Calculated properties

With r²SCAN, we obtain for Sn3Zr10Sb3 (space group P-62m) a bulk modulus K of 108 GPa.
With r²SCAN, we obtain for CuTiGeAs (space group P4/nmm) a bulk modulus K of 123 GPa.
With r2SCAN+rVV10, we obtain for pilsenite (Bi4Te3) (space group R-3m) a bulk modulus K of 36 GPa.
Calculations on FeMnSr3O7 (space group Cmmm) with GGA-PBEsol yield a bulk modulus K of 144 GPa.
Calculations on Ti8Ge2C3N3 (space group P-3m1) with r²SCAN yield a bulk modulus K of 214 GPa.
With r2SCAN+rVV10, we obtain for AlZnSr2 (space group R3m) a bulk modulus K of 22 GPa.
With r²SCAN, we obtain for ZrCu4S4 (space group I-42m) a bulk modulus K of 80 GPa.
With r2SCAN+rVV10, we obtain for La3GeI3 (space group I4132) a bulk modulus K of 35 GPa.
With r²SCAN, we obtain for Zn2VN3 (space group Cmc21) a bulk modulus K of 171 GPa.
Calculations on Hf2ZrPd9 (space group P4/mmm) with r²SCAN yield a bulk modulus K of 193 GPa.
Calculations on cyclooctasulfur monoxide (space group Pca2_1) with r²SCAN yield a bulk modulus K of 6 GPa.
Calculations on KNa2CaFe2P3O12 (space group C2/c) with r2SCAN+U yield a bulk modulus K of 92 GPa.
Calculations on Ga2Rh3La (space group P6/mmm) with r²SCAN yield a bulk modulus K of 153 GPa.
With r²SCAN, we obtain for monazite lanthanum orthophosphate a bulk modulus K of 117 GPa. In the lab, LaPO4 (P21/c) shows a bulk modulus of 125 GPa (single crystal, high-pressure single-crystal X-ray diffraction).
Calculations on Co2Ni (space group Pnma) with EAM (force field) yield a bulk modulus K of 179 GPa.
With r2SCAN+rVV10, we obtain for Ba4AsBr5 (space group Immm) a bulk modulus K of 25 GPa.
With r²SCAN, we obtain for Au3La4Ge (space group Pmm2) a bulk modulus K of 67 GPa.
With GGA-PBEsol, we obtain for HgZn3SSeTe2 (space group Cm) a bulk modulus K of 56 GPa.
With GGA-PBEsol, we obtain for Ga3RuSr2 (space group P6_3/mmc) a bulk modulus K of 60 GPa.
Calculations on Cr2AgS4 (space group Fd-3m) with r²SCAN yield a bulk modulus K of 87 GPa.
With r2SCAN+U, we obtain for RuCrCa2O6 (space group P2_1/c) a bulk modulus K of 185 GPa.
With MACE-MPA-0 (machine-learned potential), we obtain for GaIr2Ta (space group I4/mmm) a bulk modulus K of 280 GPa.
With r²SCAN, we obtain for Pt3NbTi2 (space group Imma) a bulk modulus K of 220 GPa.
With Stillinger-Weber (force field), we obtain for Hg4Te2SSe (space group Cm) a bulk modulus K of 49 GPa.